Simulation summary

PBEsol predicts that MoPbF$_{6}$ (R$\bar{3}$, No. 148) has a magnetization M of 0.2 μB per atom. r2SCAN gives Cu14ZnGe (Amm2) a N(E$_{F}$) of 0.32 per eV per atom. PBEsol predicts that LuGeTe (P4/nmm, No. 129) (in the unit cell of ScGeTe) has an electron-phonon resistivity at 300 K of 24 uOhm cm. r2SCAN+rVV10 gives Al$_{3}$YN$_{4}$ (Cm, No. 8) a computed bandgap energy of 3.0 eV. PBEsol predicts that the (010) surface of K2AuAgO4 (Amm2) (8.6 Å film) has a surface electron affinity χ of 3.5 eV. r2SCAN gives Al$_{4}$Ga$_{2}$O$_{9}$ (P$\bar{3}$c1, No. 165) (temperature: 600 K) a κ$_{ph}$ ∥ a of 6.8 W/m-K, a b-axis lattice thermal conductivity of 6.8 W/m-K and a κ$_{lat}$ (c axis) of 8.1 W/m-K. PET-OMat-S+D3(BJ) (machine-learned potential) predicts that RhMnTiGe (F$\bar{4}$3m, No. 216) has a cell volume per atom of 13 Å³/atom. vdW-DF2 predicts that gold(II) fluoride (Cmce, No. 64) (uniaxially strained by +2% along [001]) (remark: doubtful: the differences between the cells may be largely numerical noise or rounding; without LO-TO splitting) has a highest optical phonon frequency at Γ of 428 1/cm. r2SCAN gives Ru$_{3}$V$_{2}$Ta (P4/mmm, No. 123) an unscreened Drude plasma energy of 4.34 eV, a smallest eigenvalue of the unscreened plasma frequency tensor of 2.47 eV, a position of the lowest plasmon resonance of 10.41 eV, a total solar absorptance of an opaque surface of 37 %, a fraction of daylight transmitted by a 10-nm-thick film of 9 % and a spectral extent of optical hyperbolicity of 0.00 eV. r2SCAN gives Rh2IrAu (P4/mmm) a real dielectric function ε$_{1}$(633 nm) of -26 and an optical dielectric constant (imaginary part, 633 nm) of 30. r2SCAN gives Ba5Rh3 (P63/mcm) a distance between the nearest barium and rhodium atoms of 3.00 Å. r2SCAN predicts that Ti$_{8}$C$_{4}$O$_{3}$ (C2/m, No. 12) has a shear modulus of 144 GPa and a modulus of elasticity in tension of 355 GPa. PBEsol gives Sc$_{2}$SiTe (R$\bar{3}$m, No. 166) a lowest zone-center optical phonon frequency (negative if imaginary) of 145.5 1/cm. r2SCAN predicts that Zn$_{2}$Zr$_{2}$Sc (Cmcm, No. 63) has a magnetization M of 0.0 μB per atom. r2SCAN + spin-orbit coupling predicts that ZnCo$_{2}$MnN (P4/mmm, No. 123) has an orbital moment per N atom (M ∥ c) of 0.003 Bohr magnetons, a Co orbital magnetic moment (spin quantization axis along a) of 0.063 Bohr magnetons and a N orbital magnetic moment (spin quantization axis along a) of 0.002 Bohr magnetons. r2SCAN predicts that barium fluosilicate (Fm$\bar{3}$m, No. 225) has a density of states effective mass for electrons of 0.64 m_0, an effective density of states in the conduction band at room temperature of 1.3e+19 cm^-3, a ΔE to next CB of 1.55 eV, a m$_{h}$ of 16 m_0, a valence-band density-of-states effective mass of 41 m_0 and an effective DOS N$_{v}$ (T = 300 K) of 6.5e+21 cm^-3. r2SCAN predicts that Mg$_{2}$BaS$_{3}$ (Immm, No. 71) has an electronic part of the relative permittivity (ε$_{el}$) of 4.62, an ε$_{ionic}$ of 9.74, a n of 2.15, an optical anisotropy Δn of 0.059, a reflectance in the transparent region below the gap of 0.133 and a clamped-ion polarisability of 18.1 Å³ per formula unit. PBEsol gives Ti3Nb2V2 (C2/m) a cell volume per atom of 16 Å³/atom. LDA predicts that HgCu$_{2}$SiSe$_{4}$ (I$\bar{4}$2m, No. 121) has a C44 of 36.62 GPa, a ν (Hill average) of 0.345, an isotropic aggregate V$_{P}$ of 4.159 km/s, a transverse wave speed c$_{T}$ in a polycrystalline solid of 2.022 km/s and a Debye temperature derived from elastic moduli of 243.7 K. r2SCAN+U gives CsAgPuCl5 (C2/c) a distance between the nearest silver and chlorine atoms of 2.58 Å, a distance between the nearest plutonium and chlorine atoms of 2.72 Å and a distance between the nearest cesium and chlorine atoms of 3.46 Å. rVV10 predicts that NdPO4 (P21/c) has a shear modulus of a randomly oriented polycrystal of 58.6 GPa, a tensile modulus (isotropic) of 151 GPa, a Poisson's ratio (polycrystalline average) of 0.292, a C11 of 255 GPa, a C12 of 68.5 GPa and a C13 of 70.8 GPa. Experiment gives it a shear modulus of 61 GPa (polycrystal) and a Young's modulus of 164 GPa (polycrystal). r2SCAN predicts that HgZn(SeCN)4 (I-4) has a principal component of the electric field gradient at the zinc site of 0.123 ×10²¹ V/m², a (V$_{xx}$ − V$_{yy}$)/V$_{zz}$ at the Zn site of 0.00, a magnitude of e²qQ/h at the Zn site of 0.363 MHz, a highest NQR transition frequency for Zn of 0.109 MHz and a (V$_{xx}$ − V$_{yy}$)/V$_{zz}$ at the C site of 0.01. r2SCAN+rVV10 predicts that TaCoTe$_{3}$ (P2$_{1}$/m, No. 11) has a N(E$_{F}$) of 0.35 per eV per atom. r2SCAN gives ZnCo$_{3}$Hf$_{2}$ (R$\bar{3}$m, No. 166) an unscreened Drude plasma energy of 3.66 eV, a smallest eigenvalue of the unscreened plasma frequency tensor of 3.51 eV, a position of the lowest plasmon resonance of 15.67 eV, a Q$_{LSP}$ (−ε′/ε″) at 633 nm of 0.06, a total solar absorptance of an opaque surface of 39 % and a fraction of daylight transmitted by a 10-nm-thick film of 19 %.